DFT results

According to r2SCAN+D3(BJ), ScInO3 (space group Pnma, orthorhombic) has a harmonic average of the effective mass of holes over crystal directions of 1.637 mₑ.
At the DFT (r2SCAN) level, HfZrN2 (space group P4/mmm) shows a formation energy of -1.91 eV per atom.
Measurements on Fe3Al2Si3O12 (Ia-3d) find a shear modulus of 92.1 GPa (polycrystal, ultrasonic), a Young's modulus of 241.8 GPa (almandine), a Poisson's ratio of 0.27 (almandine, 298 K, average over crystal directions), a C11 of 304.8 GPa (almandine garnet, single crystal, 293 K, natural garnet) and a C12 of 112.3 GPa (almandine garnet, single crystal, 293 K, natural garnet). According to DFT (PBEsol), almandine (Fe3Al2Si3O12) has a shear modulus (isotropic average) of 71.9 GPa, an isotropic Young's modulus of 189 GPa, a Poisson's ratio of a randomly oriented polycrystal of 0.315, a C11 of 278 GPa, a C12 of 117 GPa and a C13 of 117 GPa.
According to r2SCAN+rVV10 with HSE06 band edges, the hexagonal NbN (10-10)/tetragonal SnO2 (110) contact (remark: this method failed a lab check: a barrier's change between two metals on one substrate) has an electron barrier height of 0.22 eV and a hole barrier height of 2.63 eV.
At the DFT (r2SCAN) level, AuGeSi (space group Pmm2, orthorhombic) shows an Au 5d partial density of states at the Fermi level per eV per Au atom of 0.051, a Ge 4s partial density of states at the Fermi level per eV per Ge atom of 0.023, a Ge 4p partial density of states at the Fermi level per eV per Ge atom of 0.18 and a Si 3p partial density of states at the Fermi level per eV per Si atom of 0.17.
According to DFT (r2SCAN), Sc(SO4)Cl (space group P4/nmm, tetragonal) has an average electron effective mass of 2.00 mₑ.
According to DFT (PBEsol), Pt2CuZn (space group Pmm2, orthorhombic) has a lowest Γ-point phonon frequency excluding acoustic modes (imaginary reported as negative) of 84.50 cm^-1, a λep of 0.178 and an average distance an electron travels between collisions at 300 K of 18.47 nm.
According to DFT (r2SCAN), Nb8PdSi2Sb4 (space group I-42m, tetragonal) has an absorption cross section per unit volume of a small sphere in water from 400 to 700 nm of 13 μm²/μm³ and an absorption cross section per unit volume of a small sphere in water from 700 to 1350 nm of 4.4 μm²/μm³.
At the DFT (r2SCAN) level, Nb2Au (space group Fmmm, orthorhombic) shows a principal EFG component Vzz at the Nb site of 3.04 ×10²¹ V/m², a magnitude of the Nb quadrupole coupling constant of 23.5 MHz and a highest Nb NQR frequency of 3.90 MHz.
According to r2SCAN+rVV10, SrMgBiF (space group P4/nmm, tetragonal) (evaluated at temperature T = 600 K) has a 50% quantile of the κL-weighted phonon frequency distribution of 45 cm^-1 and a 90% quantile of the κL-weighted phonon frequency distribution of 205 cm^-1.
At the HSE06+SOC level, rhombohedral BiI3 (space group R-3, rhombohedral) shows a 900 K conductivity-to-relaxation-time ratio (undoped) of 0.00017 ×10¹⁸ per Ω m s.
At the DFT (r2SCAN) level, Hf2Ta5Fe6 (space group R-3m) shows an elastic stiffness constant C11 of 305 GPa, an elastic stiffness constant C12 of 93.2 GPa, an elastic stiffness constant C13 of 109 GPa, an elastic stiffness constant C33 of 282 GPa, an elastic stiffness constant C44 of 69.3 GPa and an elastic stiffness constant C14 of -0.7 GPa.
At the r2SCAN with HSE06 band edges level, a Sc-on-K antisite (ScK) in KScO2 (space group R-3m, rhombohedral) (at the allowed chemical potentials that minimize its formation energy) shows a formation energy for EF in the middle of the band gap of 0.57 eV.
According to PET-MAD-S 1.6 (machine-learned potential), RhSbS (space group Pmn2_1, orthorhombic) has a lowest Γ-point phonon frequency excluding acoustic modes (imaginary reported as negative) of 108.9 cm^-1.
According to hybrid DFT (HSE06), AlBN2 (space group Pmn2_1, orthorhombic) ((001) plane strained biaxially by -0.5%) has a theoretical band gap Eg of 5.74 eV.
At the r2SCAN+rVV10 level, Pd2SnO6 (space group C2/m, monoclinic) (evaluated at temperature T = 600 K) shows a 50% quantile of the κL-weighted phonon frequency distribution of 115 cm^-1 and a 90% quantile of the κL-weighted phonon frequency distribution of 239 cm^-1.
According to r2SCAN+rVV10, a neutral Ag vacancy in Ag2CdSnTe4 (space group I-42m) has a change in net spin moment caused by a single vacancy of 0.00 μ_B.
At the DFT (r2SCAN) level, Pd4Zn5Al (space group C2/m, monoclinic) shows a R(450 nm) of 39 %, a R(550 nm) of 65 %, a R(633 nm) of 85 % and a R(650 nm) of 87 %.
At the r2SCAN with HSE06 band edges level, a Mg atom occupying an Al lattice site (MgAl) in WZ AlAs (at the allowed chemical potentials that minimize its formation energy) shows an E_f(q = 0, EF = E_VBM) of 1.25 eV and an E_f(q = -1, EF = E_VBM) of 1.34 eV.
At the DFT (r2SCAN) level, Ni3PdGe4 (space group Pm, monoclinic) shows a CIE 1976 lightness of 79, a color coordinate a* of 0.00, a b* (CIELAB color) of 5 and a CIELAB chroma of 5.
At the GW (G0W0@PBE) level, Li2O (space group Fm-3m) (+4.5% uniaxial strain along [111]) shows a theoretical minimum direct band gap of 7.507 eV.
According to DFT (r2SCAN), NaSrCu (space group Cmcm) has a formation energy of -0.02 eV per atom.
According to DFT (r2SCAN), Mg5Pd2 (space group Ibam, orthorhombic) has a ρ × λ (worst axis) of 14.6 ×10⁻¹⁶ Ω m².
According to DFT (r2SCAN), double perovskite Sr2YbRuO6 has an electron DOS mass mde of 17 mₑ, a conduction-band effective DOS at 300 K of 1.8e+21 cm⁻³, an energy separation to the next conduction band of the same spin of 0.00 eV, a hole effective mass mp* of 14 mₑ, a mdh* of 18 mₑ and a VB effective density of states at 300 K of 2e+21 cm⁻³.